Computed values

formula  symmetry  method  remark  result  measured
rhodium tungsten oxide RhWO5  Pmma, #51  PBEsol+DMFT  -  electronic specific heat coefficient C_el/T 6.706 mJ/(mol K²)  -
Ta2N  P-31m  r2SCAN  -  convex hull distance ΔE_hull 0.0 meV atom⁻¹; E_coh 7.94 eV per atom; N(E_F) 0.29 per eV per atom; bare electronic specific heat coefficient γ 2.07 mJ/(mol K²); mass density 15.67 g/cm³; SOC-corrected formation energy -1.037 eV per atom  formation enthalpy -270.7 kJ/mol (298.15 K, combustion bomb calorimetry); Ta2N (P63/mmc): cohesive energy 7.98 eV per atom (atomization enthalpy at 298 K, thermochemical cycle); Ta2N (hexagonal): density 15.81 g/cm³
intermetallic Ca2Au12Zn5  R-3m, #166  r2SCAN  -  convex hull distance ΔE_hull 57 meV atom⁻¹; E_coh 3.13 eV per atom; N(E_F) 0.32 per eV per atom; bare electronic specific heat coefficient γ 14.2 mJ/(mol K²); mass density 13.12 g/cm³; SOC-corrected formation energy -0.366 eV per atom  -
Zr4SnSi3  P21/m  r²SCAN, quasi-harmonic to first order, at constant pressure, with the electrons' part, if any  -  C_p(300 K) from r2SCAN 184.0 J/(mol K)  -
V10Ge6N  P-31m  r2SCAN  -  convex hull distance ΔE_hull 0.0 meV atom⁻¹; E_coh 4.95 eV per atom; N(E_F) 0.68 per eV per atom; bare electronic specific heat coefficient γ 27.4 mJ/(mol K²); mass density 7.04 g/cm³  -
zinc chromium tin sulfide ZnCrSnS4  Imma, #74  r2SCAN  -  convex hull distance ΔE_hull 99 meV atom⁻¹; E_coh 3.61 eV per atom; N(E_F) 0.40 per eV per atom; bare electronic specific heat coefficient γ 6.58 mJ/(mol K²); mass density 4.33 g/cm³; SOC-corrected formation energy -0.749 eV per atom  -
LaY4Pd5  P4/mmm  r2SCAN  -  convex hull distance ΔE_hull 43 meV atom⁻¹; E_coh 4.95 eV per atom; N(E_F) 0.62 per eV per atom; bare electronic specific heat coefficient γ 14.5 mJ/(mol K²); mass density 7.75 g/cm³  -
barium strontium cobalt phosphide BaSrCo4P8  P4/mmm, #123  PBEsol+DMFT  -  electronic specific heat coefficient C_el/T 25.73 mJ/(mol K²)  -
Hf2NbIrO8  Cmm2  r2SCAN  -  lowest ω_opt(Γ) (< 0 if imaginary) 65.71 cm⁻¹; coefficient of linear expansion at 300 K averaged over the three principal axes 1.670 ×10⁻⁶ K⁻¹; average Grüneisen parameter at 300 K 0.462; heat capacity C_p at 300 K 226.7 J/(mol K); entropy S at T = 298.15 K 229.8 J/(mol K)  -
silicon-boron-carbon-nitrogen glass (8 at.% Si, 9 at.% B, 78 at.% C and 5 at.% N, 3.133 g/cm3)  -  r²SCAN+rVV10  a learned potential made the glass; the glass is under strong stress  vibrational entropy at 300 K 0.606 k_B per atom; phonon zero-point energy 154 meV atom⁻¹  -
ordered Sn0.25Ge0.25Si0.5  I-42d, #122  r2SCAN  -  lattice vibrational entropy at 50 K 2.9 J/(mol K); lattice vibrational entropy at 100 K 8.7 J/(mol K); lattice vibrational entropy at 200 K 19.4 J/(mol K); lattice vibrational entropy at 298 K 27.6 J/(mol K); lattice vibrational entropy at 600 K 43.9 J/(mol K); lattice vibrational entropy at 1000 K 56.3 J/(mol K)  -
Ta8W2Mo  C2/m  r2SCAN  -  convex hull distance ΔE_hull 8 meV atom⁻¹; E_coh 7.83 eV per atom; N(E_F) 0.83 per eV per atom; bare electronic specific heat coefficient γ 21.4 mJ/(mol K²); mass density 16.63 g/cm³; SOC-corrected formation energy -0.082 eV per atom  -
NiAs-type TiS  -  r2SCAN  -  convex hull distance ΔE_hull 65 meV atom⁻¹; E_coh 5.40 eV per atom; N(E_F) 0.71 per eV per atom; bare electronic specific heat coefficient γ 3.32 mJ/(mol K²); mass density 4.48 g/cm³  density 4.46 g/cm³
intermetallic Sr3Cu2Al2  Pbcm, #57  r2SCAN  -  convex hull distance ΔE_hull 83 meV atom⁻¹; E_coh 3.05 eV per atom; N(E_F) 0.56 per eV per atom; bare electronic specific heat coefficient γ 9.31 mJ/(mol K²); mass density 4.01 g/cm³  -
potassium copper oxide KCuO2  Pmmm, #47  r²SCAN+U, harmonic  -  first phononic bandgap edge ratio f_upper/f_lower from r2SCAN+U (1 when there is no gap) 1.18; zero-point energy (r2SCAN+U) 59.5 meV atom⁻¹; vibrational entropy at 298 K (r2SCAN+U) 91.2 J/(mol K)  -
vanadium molybdenum tantalum oxide VMoTaO6  P42nm, #102  PBEsol+DMFT  not the ground state  electronic specific heat coefficient C_el/T 18.504 mJ/(mol K²)  -